1. rhombohedral CdHfN2 (R-3m), -1.6% biaxial strain in the (0001) plane: WC volume 12.3 A^3/atom
2. orthorhombic Ba2HgS3 (Pnma): r2SCAN+rVV10 volume 27.9 A^3/atom
3. monoclinic Sc2FeZn6 (C2/m): r2SCAN volume 15.9 A^3/atom
4. trigonal Mg2SiO4 (dimagnesium silicate) (P-3m1), -0.8% biaxial strain in the (0001) plane: HSE06 volume 10.3 A^3/atom; vs observed: unstrained Mg2SiO4 (Pnma): volume 10.37 Å³/atom (295 K, diffraction)
5. BiSe2 (C2/m): r2SCAN+rVV10 volume 30.2 A^3/atom
6. monoclinic AuGaS2 (Cc): LDA volume 20.1 A^3/atom
7. rhombohedral CaRhF6 (R-3): HSE06 volume 16.3 A^3/atom
8. orthorhombic NaB12CP (Ima2): r2SCAN volume 8.1 A^3/atom
9. orthorhombic disilver sulfate: B3LYP volume 14.8 A^3/atom; vs observed: volume 13.40 Å³/atom (diffraction)
10. rhombohedral KRb2TlCl6 (R-3): LDA volume 29.6 A^3/atom
11. rhombohedral Tl3PaPu3Se8 (R-3m): r2SCAN+rVV10 volume 31.6 A^3/atom
12. rhombohedral Sc3Sb2 (R-3m): r2SCAN volume 25.9 A^3/atom